I1 Li1 O3 [P63], +1.6% biaxial strain in the (0001) plane by PET-OMAD-S+D3(BJ) (machine-learned potential) → atomic volume 12.3 Å³ per atom; vs expt.: unstrained I1 Li1 O3 (P63): volume 13.44 Å³/atom (diffraction)
Cu3 Ga5 La2 [Ibam] by r²SCAN → bare plasma frequency ωpl 4.29 eV, √⟨v_F²⟩ 5.62 ×10⁵ m/s, ρ·λ 16.1 ×10⁻¹⁶ Ω m², lowest free-carrier plasma energy 4.08 eV, largest intraband plasma frequency 4.45 eV, ρλ product along the best axis 15.3 ×10⁻¹⁶ Ω m²
Mn3IrGe [P213] by r²SCAN → bare plasma frequency ωpl 1.98 eV, √⟨v_F²⟩ 2.17 ×10⁵ m/s, ρ·λ 30.1 ×10⁻¹⁶ Ω m², spin polarization of the current 15 %
CdSbP [C2], at 300 K by r2SCAN+rVV10 → κL along a in a single 100 nm grain 2.0 W m⁻¹ K⁻¹, lattice thermal conductivity κL of an individual 100 nm crystallite along the b axis 1.1 W m⁻¹ K⁻¹, single-grain lattice thermal conductivity κl (c axis, 100 nm grain) 1.6 W m⁻¹ K⁻¹
Cd1 Cu3 O12 Ti4 [Im-3] by r²SCAN → upper limit of the phonon spectrum 762 cm-1, average phonon frequency ⟨ω⟩ 345 cm-1, Debye temperature ΘD based on the mean phonon frequency ⟨ω⟩ 662 K, largest phonon DOS gap 108 cm-1, zero-point vibrational energy (ZPVE) 64.2 meV per atom, cv at 298 K 0.565 J/(g K)
Ge2 Hg1 Ni1 Y1 [I-4m2] by SevenNet-l3i5 (machine-learned potential) (remark: without LO-TO splitting) → highest optical phonon frequency at Γ 238 cm-1
Y3CoPd [P21/m] by r²SCAN → nearest-neighbour spacing d(Co–Co) 2.21 Å, dNN(Y–Co) 2.83 Å, dNN(Y–Pd) 2.88 Å
ilmenite-type ZnSnO3 [R-3] by WC (remark: without LO-TO splitting) → highest optical phonon frequency at Γ 604 cm-1
BaCN2 [R3c], (10-10) surface by r²SCAN → E_surf 0.27 J m-2
As4 Ga1 In4 P1 [R3m] by HSE → computed minimum direct energy gap 0.372 eV
As2 Mo2 O12 Sr1 [P21/c], CB electrons by r2SCAN+SOC → thermopower at 600 K for a doping level of 1e+18 cm⁻³ -768 μV/K, thermopower at 600 K for a doping level of 1e+19 cm⁻³ -569 μV/K, thermopower at 600 K for a doping level of 1e+20 cm⁻³ -372 μV/K, thermopower at 600 K for a doping level of 1e+21 cm⁻³ -181 μV/K
Au2 Mg1 Ta1 [I4/mmm] by GGA-PBEsol → heat of formation -0.16 eV atom⁻¹
N2 Np2 Se1 [P-3m1] by r²SCAN → me* (∥ ab) 2.0 m0, effective mass of electrons along the crystallographic c axis 38 m0
B2 Ca1 Co2 N1 [I4/mmm] by r²SCAN → magnetization M 0.16 μ_B/atom
Tl3HoSc2Se6 [C2/m] by r2SCAN+rVV10 (remark: 4f levels left out) → computed E_gap 0.99 eV
In1 Sb1 [P42/mnm], (100)-oriented surface, 11.9 Å film by GGA-PBEsol → surface ionization potential 4.67 eV; vs expt.: In1 Sb1 (F-43m): surface ionisation energy 4.8 eV (photoemission threshold)